First-principles data

1. defect chalcopyrite In$_{2}$HgTe$_{4}$: GGA-PBEsol V/N 34.5 Å3/atom [observed: volume 33.81 Å³/atom (diffraction)]
2. 3R-AlCuO$_{2}$, 4 GPa: GGA-PBEsol (remark: without LO-TO splitting) ω$_{max}$(Γ) 772 cm-1 [observed: AlCuO2 (delafossite 3R, R-3m) at ambient pressure: highest zone-centre phonon 773 cm⁻¹ (powder, 300 K, Raman spectroscopy)]
3. Zr$_{2}$Ni intermetallic in I4/mcm, #140, 1.5 GPa: GGA-PBE electronic density of states near the Fermi level (within about 0.2 eV) 1.070 states/eV per atom
4. HfTaCN in P4/mmm, on the lattice of TiTaCN: GGA-PBEsol average nearest-neighbor distance 2.166 angstrom, ⟨d$_{NN}$⟩ (Hf site, 6-fold coordination) 2.166 angstrom
5. zirconium nitride (ZrN) in P6$_{3}$/mmc, #194: LDA (VWN) (remark: doubtful) Fermi-surface average of v$_{F}$ 4.799 10⁵ m/s
6. RhAsTe in P2$_{1}$3, #198: DD-r2SCANH with spin-orbit coupling energy by which the lowest direct gap exceeds the band gap with the DD-r2SCANH functional 0.38 eV
7. RbSnCl3 in Pna21: r2SCAN+rVV10 V/N 32.6 Å3/atom
8. potassium strontium lead oxide (K$_{2}$Sr$_{2}$PbO$_{5}$) in C2/m, #12: a learned potential, quasi-harmonic to first order, on a structure that the potential relaxed and DFT didn't average linear thermal expansion coefficient at 300 K (machine-learning potential) 14.8 ppm/K, mean linear thermal expansion coefficient from 300 to 1000 K predicted by a machine-learning potential 16.0 ppm/K, Grüneisen parameter γ at 300 K (MLIP) 1.39, (∂P/∂T)_V at 300 K from a machine-learned interatomic potential 3.11 MPa/K
9. tantalum silicide (Ta$_{2}$Si) in I4/mcm, #140, ε$_{biax}$ = +1% in the (110) plane: GGA-PBEsol electronic density of states near the Fermi level (within about 0.2 eV) 0.551 states/eV per atom, direction-averaged Drude plasma frequency 3.384 eV, bulk resistivity × MFP, directional mean 17.60 10⁻¹⁶ Ω m², strain energy per atom 4.186 meV per atom, mean in-plane stress σ$_{∥}$ (positive = tensile) 4.093 GPa
10. HfCs$_{2}$Cl$_{4}$F$_{2}$ in C2/m, #12: r2SCAN+rVV10 (remark: without LO-TO splitting) ω$_{max}$(Γ) 545 cm-1
11. breithauptite (NiSb) in P6$_{3}$/mmc, #194: GGA-PBEsol bulk modulus 129 GPa
12. LaTiN2 in Pmmn: r²SCAN V/N 14.0 Å3/atom
13. MgAg$_{3}$Ga$_{2}$ intermetallic in P$\bar{3}$m1, #164: GGA-PBE density 7.48 g/cm^3, signed distance to the hull of all other phases (positive above) 24 meV per atom, atomization energy per atom 2.48 eV/atom, electronic density of states at the Fermi level N(E$_{F}$) 0.28 per eV per atom
14. ErAu$_{4}$ intermetallic in I4/m, #87: r²SCAN density 16.89 g/cm^3, signed distance to the hull of all other phases (positive above) -23 meV per atom, electronic density of states at the Fermi level N(E$_{F}$) 0.28 per eV per atom
15. thallium silver zirconium selenide (Tl$_{2}$Ag$_{2}$ZrSe$_{4}$) in C2/m, #12: HSE calculated smallest direct gap 1.01 eV
16. indium aluminum antimonide (InAl$_{2}$Sb$_{3}$) in I$\bar{4}$m2, #119: GGA-PBEsol lowest zone-center optical phonon frequency (negative if imaginary) 43.73 cm-1, lattice thermal conductivity at 300 K, averaged over x, y and z 13.13 W/mK, lattice thermal conductivity perpendicular to the c axis at 300 K 15.14 W/mK, lattice thermal conductivity (κ$_{xx}$ + κ$_{yy}$ + κ$_{zz}$)/3 at 300 K with one isotope per element 13.25 W/mK